Calculated properties

Mg2ZnS2Te in Cmc21 by HSE06 hybrid DFT => theoretical bandgap energy 3.5 eV
Rb₃K(SeO₃)₂ in P-3m1 by HSE06 hybrid DFT => theoretical bandgap energy 5.7 eV
C18H34B2FeN2 in P-1 by HSE06 hybrid DFT => theoretical bandgap energy 4.8 eV
(010) BaCuSbSe₃ surface in P2₁/m, 6.2 Å film by r2SCAN meta-GGA => theoretical bandgap energy 0.8 eV
La₃NiGeS₇ in P1 by HSE06 hybrid DFT => theoretical bandgap energy 2.2 eV
GaAlB₃N₅ in R3m, at 5 GPa by DFT (PBEsol) => theoretical bandgap energy 2.2 eV
zirconium(I) bromide in R-3m by r2SCAN+rVV10 => theoretical bandgap energy 0.0 eV
alpha-silver vanadium trioxide in C2/c by GW (G0W0 from r2SCAN) => theoretical bandgap energy 3.3 eV
Cu₄Sb₄Se₃STe₄ in Pm, -3% biaxial strain in the (001) plane by optB88-vdW => theoretical bandgap energy 0.5 eV
CaLa₆Se₈ in Fm-3m by HSE06 hybrid DFT => theoretical bandgap energy 0.0 eV
Mg₆Zn₇ in R-3m by r2SCAN meta-GGA => theoretical bandgap energy 0.0 eV
Mg4VO5 in I4/m by GW (G0W0 from r2SCAN) => theoretical bandgap energy 3.6 eV
Ga₄TeSeS₂ in P3m1, 2 + 2 superlattice by rev-vdW-DF2 => theoretical bandgap energy 0.2 eV
pilsenite (Bi₄Te₃) by r2SCAN+D4 => theoretical bandgap energy 0.0 eV
zircon-type hafnium(IV) silicate by r2SCAN meta-GGA => theoretical bandgap energy 6.0 eV [experiment: HfSiO4 (amorphous): band gap 6.0 eV]
UVO₅ in Pbcm by HSE06 hybrid DFT => theoretical bandgap energy 2.2 eV
LiLaMg₂Ge₂ in P-3m1 by HSE06 hybrid DFT => theoretical bandgap energy 0.0 eV
Zn4S3Te in P3m1 by DFT-LDA (remark: doubtful: the gap is so narrow that the bands may be crossed or inverted) => theoretical bandgap energy 0.1 eV
MnFeIr6Al4 in C2/m by HSE06 hybrid DFT => theoretical bandgap energy 0.0 eV
K₂PF₅ in I4mm by DD-RSH-CAM => theoretical bandgap energy 9.6 eV
Li₂NpCl₆ in P4₂/mnm by HSE06 hybrid DFT => theoretical bandgap energy 3.5 eV
Cr₂TiO₈ in C2/c by HSE06 hybrid DFT => theoretical bandgap energy 3.7 eV
orthorhombic GeS in Pnma, on the r2SCAN+rVV10 structure by HSE06 hybrid DFT => theoretical bandgap energy 1.7 eV [experiment: band gap 1.69 eV (orthorhombic layered, 80 K, optical absorption)]
ordered MgTe₀.₅Se₀.₅ in P3m1 by HSE06 hybrid DFT => theoretical bandgap energy 2.7 eV